Crystal & Symmetry & Case & Method & Remark & Result & expt. \\
\hline
gamma-Ca2SiO4 & Pnma & interstitial Si, in the growth that favours it most & r2SCAN with HSE06 band edges & further charges may be stable & formation energy with Fermi level at valence band top (charge +4) -8.65 eV; formation energy with Fermi level at valence band top (charge +3) -5.50 eV; formation energy with Fermi level at valence band top (charge +2) -3.00 eV; formation energy with Fermi level at valence band top (charge +1) 0.46 eV; formation energy with Fermi level at valence band top (charge 0) 5.16 eV & - \\
Br3 Fr2 K5 O2 & I4/mmm & - & r2SCAN+rVV10 & - & electron effective mass 0.37 electron masses & - \\
ordered Ca$_{3}$Mg$_{0.5}$Cd$_{1.5}$In$_{0.5}$Ga$_{0.5}$ & I4mm & - & r2SCAN & - & density 3.920 g/cm³; mean distance to the nearest neighbour 3.275 Å; lattice constant a 5.414 Å; lattice constant c 22.73 Å; mean distance from Ga to its 8 nearest neighbours 3.259 Å; mean distance from In to its 8 nearest neighbours 3.259 Å & - \\
Ge3 La3 Ni2 & Cmcm & - & r2SCAN & - & permittivity at 633 nm (ε1) 5.1; permittivity at 633 nm (ε2) 15 & - \\
Hg3 Te4 Tl2 & C2/c & on the r2SCAN+rVV10 structure & LC-ωPBE & - & calculated band gap 5.5 eV & optical gap 0.9 eV (at an unstated temperature) \\
Ba1 Ir1 P1 & P2$_{1}$3 & - & r2SCAN & - & mean Bader basin volume (Ba) 24.9 Å³; mean Bader basin volume (Ir) 24.4 Å³; mean Bader basin volume (P) 19.4 Å³ & - \\
Ho1 O4 P1 & I4$_{1}$/amd & - & BLYP & without LO-TO splitting & highest zone-center phonon 990 cm⁻¹ & highest zone-centre phonon 1055 cm⁻¹ (295 K, micro-Raman) \\
As1 La2 Te1 & P4/mmm & - & PET-OMAD-S (machine-learned potential) & - & bulk modulus 67 GPa & - \\
LiSr2AgO4 & P4/mmm & -1.5% uniaxial strain along [001] & PBEsol & - & lowest optical phonon at the zone centre (negative if imaginary) 106.3 cm⁻¹ & - \\
S2 Se4 Ti3 & P$\bar{3}$m1 & - & LDA & - & lowest optical phonon at the zone centre (negative if imaginary) 36.48 cm⁻¹ & - \\
NaBa3Ta2O9 & P-3m1 & S substituting for O (next to 2 Ta), 1 in 18 & PBEsol & - & lattice constant a 5.900 Å; lattice constant c 7.462 Å; mean distance from the doped site to its 2 nearest neighbours 2.568 Å; change in volume per atom 4.779 % & - \\
C$_{8}$H$_{17}$B$_{10}$NO & P2$_{1}$ & - & r2SCAN+rVV10 & - & quadrupole coupling size (N) 4.27 MHz; highest NQR line (N) 3.43 MHz & - \\